1. FeMoP [Pnma]: HSE06 hybrid DFT calculated band gap 0.00 eV
2. B2 ScAg [Pm-3m]: r2SCAN meta-GGA volume 19.9 A^3/atom; vs experiment: volume = 19.86 Å³/atom (diffraction)
3. ZnO, +2.25% biaxial strain in the (0001) plane, other dimensions held: PET-OMat-S+D3(BJ) (machine-learned potential) strain energy E_s 10.95 meV atom⁻¹, average of the two in-plane principal stresses (tension taken as positive) 6.237 GPa
4. Pb [I41/amd]: r2SCAN meta-GGA (remark: doubtful) Fermi-surface average of v_F 12.20 10⁵ m/s
5. HfNbC2 [P4/mmm]: r2SCAN meta-GGA formation energy per atom -0.92 eV per atom
6. KAuSe [Cmcm]: DFT (PBE) volume 32.4 A^3/atom; vs experiment: volume = 29.27 Å³/atom (diffraction)
7. BeB2 [P63mc]: r2SCAN meta-GGA mass density 2.22 g/cm3, crystal binding energy relative to isolated atoms 5.44 eV per atom, total DOS at the Fermi energy 0.08 per eV per atom; vs experiment: BeB2 (phase not stated): density = 2.42 g/cm³ (theoretical density)
8. wulfenite (MoPbO4) [I4_1/a]: r²SCAN+rVV10 mass density 6.92 g/cm3, formation energy with respect to competing phases -95 meV atom⁻¹, crystal binding energy relative to isolated atoms 5.42 eV per atom; vs experiment: density = 6950 kg/m³ (scheelite, 298 K)
9. ordered Mg0.75Cd0.25Se [Amm2]: r²SCAN+rVV10 calculated band gap 2.44 eV
10. AlCuNa2Sb2 [P-4m2]: r2SCAN meta-GGA net magnetic moment μ 0.00 μB per atom
11. rock-salt CaS [Fm-3m]: PET-OMAD-S (machine-learned potential) volume 22.3 A^3/atom; vs experiment: volume = 23.03 Å³/atom (diffraction)
12. beta-Ga2O3 [C2/m]: r²SCAN+rVV10 (remark: without LO-TO splitting) highest optical phonon frequency at Γ 768 cm-1; vs experiment: highest zone-centre phonon = 766.9 cm⁻¹ (monoclinic beta, single crystal, 293 K, polarized micro-Raman)
13. ZnCuKF6 [F-43m]: r2SCAN meta-GGA mass density 3.94 g/cm3, crystal binding energy relative to isolated atoms 3.59 eV per atom
14. CrFe2O3F3 [R-3]: r²SCAN+U formation energy with respect to competing phases 64 meV atom⁻¹
15. Be3Ni6Si2 [R-3m], compare: mixture: LDA against the same mixture LDA energy relative to the mixture of competing phases 29 meV atom⁻¹
16. rock-salt MgS: PET-OMAD-S (machine-learned potential) Voigt–Reuss–Hill shear modulus 54.18 GPa, Young's modulus (Voigt–Reuss–Hill average) 129.7 GPa, elastic constant C11 144.8 GPa, elastic constant C12 34.62 GPa, elastic constant C44 53.58 GPa, maximum phonon frequency at Γ (simulation cell) 299.8 cm-1
17. VBiO4 [Pmn2_1]: DFT (PBEsol) formation energy per atom -1.95 eV per atom
18. gamma AlTi, at 15 GPa: DFT (PBEsol) resistivity–mean free path product in the basal plane 7.225 10⁻¹⁶ Ω m², ρλ along the c-axis 9.450 10⁻¹⁶ Ω m²
19. AlBP2 [P-4m2], -2% uniaxial strain along [100]: DFT (PBEsol) speed of sound (longitudinal, polycrystalline) 9.097 km s⁻¹, polycrystalline transverse sound velocity 5.298 km s⁻¹, θ_D^el 702.3 K
20. B3N2P [I-4m2]: DFT (PBE) electron band mass 0.43 m0
21. half-Heusler ZrFeTe: DFT (PBE) mass density 8.09 g/cm3, crystal binding energy relative to isolated atoms 5.05 eV per atom
22. Al6WTi [P4/mmm]: r2SCAN meta-GGA lowest zone-center optical phonon frequency (negative if imaginary) 137.0 cm-1
23. GaKSe2 [C2/c]: HSE06 hybrid DFT calculated band gap 3.43 eV
24. Fe2MgP2 [I4/mmm]: r2SCAN meta-GGA mass density 5.12 g/cm3, crystal binding energy relative to isolated atoms 4.01 eV per atom, total DOS at the Fermi energy 0.416 per eV per atom